Calculated properties

With PET-OMAD-S (machine-learned potential), we obtain for Hf4SiGe3S4 [I-42m] a formation energy of -1.2 eV/atom. Calculations on Cd2RaP2 [I4/mmm] with HSE06 hybrid DFT yield a calculated least direct gap of 1.13 eV. With GGA-PBEsol, we obtain for Ti2WAl5 [P4/mmm] a formation energy of -0.3 eV/atom. Calculations on PtRhRe [Pnma] with a learned potential, quasi-harmonic to first order, on a structure that the potential relaxed and DFT didn't yield a thermal expansion along c at 300 K by a learned potential of 5.9 10⁻⁶/K. Calculations on Eu2I3Br [P2_1/m] with r2SCAN+rVV10 yield a density of 6.14 g/cm³, an energy above competing phases of 9 meV/atom and a cohesive energy of 3.75 eV/atom. Calculations on TlCd3CaNa [P6_3mc] with r2SCAN meta-GGA yield a volume of 25 Å³/atom. With GGA-PBEsol, we obtain for AlGaP2 [P3m1] (uniaxial strain ∥ [0001]: +1%) a transverse speed of sound in a polycrystal of 3.854 km/s and an elastic Debye temperature of 466.5 K. Calculations on Be4MoSi [F-43m] with r2SCAN meta-GGA yield a density of 4.57 g/cm³, an energy above competing phases of 221 meV/atom, a cohesive energy of 4.26 eV/atom and a states at Fermi level of 0.45 per eV per atom. With r2SCAN meta-GGA, we obtain for Cu6La4O4Se5 [I4/mmm] a net magnetic moment of 0.0 μB/atom. Calculations on a neutral vacant potassium site in Hg2K [Imma] (supercell of 24 atoms) with r2SCAN meta-GGA yield a density of states within about 0.4 eV of the Fermi level of 0.451 states/eV per atom. Calculations on W4VS8Cl2 [P3m1] with r2SCAN+rVV10 yield a density of 6.69 g/cm³, an energy above competing phases of 31 meV/atom and a cohesive energy of 5.44 eV/atom. With r2SCAN meta-GGA, we obtain for Al3PSe3 [Cm] a density of 3.52 g/cm³, an energy above competing phases of 19 meV/atom and a cohesive energy of 4.02 eV/atom. Calculations on a neutral vacant oxygen site (site 1 of 4) in ZrHfO4 [Pc] (supercell of 24 atoms) with GGA-PBE yield a mean outward shift of the defect site's first shell of neighbours of -0.001 Å and a largest shift of a host atom of 0.066 Å. With r2SCAN meta-GGA, we obtain for TiCr2O5 [C2/c] a density of 4.76 g/cm³, an energy above competing phases of 53 meV/atom and a cohesive energy of 5.95 eV/atom. Calculations on xenotime YPO4 [I4_1/amd] with GGA-PBE yield a formation energy of -3.0 eV/atom. Calculations on CdNa2S2 [P2_1/c] with r2SCAN meta-GGA yield a net magnetic moment of 0.0 μB/atom. Calculations on monoclinic Eu2O3 with the free ion's multiplets yield a free f ion's effective moment at 300 K of 3.1 μB. Calculations on SiH2Cl2 [Pbcn] with r2SCAN+rVV10 yield a net magnetic moment of 0.0 μB/atom. Calculations on SmZn2Ge2 [I4/mmm] with PBEsol, at 300 K with vibrations yield a volume at 300 K with vibrations by PBEsol of 18.74 Å³ per atom. With r2SCAN meta-GGA, we obtain for Pd2LuLi2 [I4/mmm] a volume of 17 Å³/atom. In the lab, ZrI3 (P63/mcm) shows a volume of 37.78 Å³/atom (diffraction). With r2SCAN+D4, we obtain for ZrI3 [C2/m] a volume of 39 Å³/atom. Calculations on ThMgNa2O4 [P2/m] with r2SCAN meta-GGA yield a density of 5.61 g/cm³ and a cohesive energy of 5.38 eV/atom. With HSE06 hybrid DFT, we obtain for K2NaNb2O14P3 [Cc] a calculated least direct gap of 3.13 eV. With r2SCAN+rVV10, we obtain for Tl2Sn2Te3 [I213] a volume of 34 Å³/atom. In the lab, unstrained SnO2 (P42/mnm) shows an electron mass of 0.3 m_e (density-of-states). Calculations on cassiterite (SnO2) ((001) plane strained biaxially by +0.75%) with AM05 (remark: doubtful: the gap is so narrow that the bands may be inverted) yield a mean electron effective mass of 0.14 m_e. Calculations on Lu2C3N6 [R32] with r2SCAN meta-GGA yield a net magnetic moment of 0.0 μB/atom. With r2SCAN meta-GGA, we obtain for SnYSi [Cmcm] a formation energy of -0.6 eV/atom. With GGA-PBEsol, we obtain for Rb3B2Ta3O12 [P-62m] a volume of 13 Å³/atom. With r2SCAN meta-GGA, we obtain for Hf3HgN [Pm-3m] a volume of 17 Å³/atom. Calculations on Ni3Se2S [Cmcm] with r2SCAN meta-GGA yield a largest altermagnetic splitting of 0.91 eV, a mean altermagnetic splitting of 0.198 eV and a lead of the best altermagnetic order over the best other of 72.2 meV per magnetic atom. With r2SCAN meta-GGA, we obtain for AlSr2SbO6 [Fm-3m] a volume of 12 Å³/atom. With GGA-PBE, we obtain for Co2RhW [P4/mmm] (at the lattice parameters of TaRhCo2) a density of states within about 0.2 eV of the Fermi level of 0.604 states/eV per atom, a mean Fermi velocity of 3.003 10⁵ m/s, a spin polarisation near the Fermi level of -16.66 % and a largest spin moment on one atom of 0.441 μB.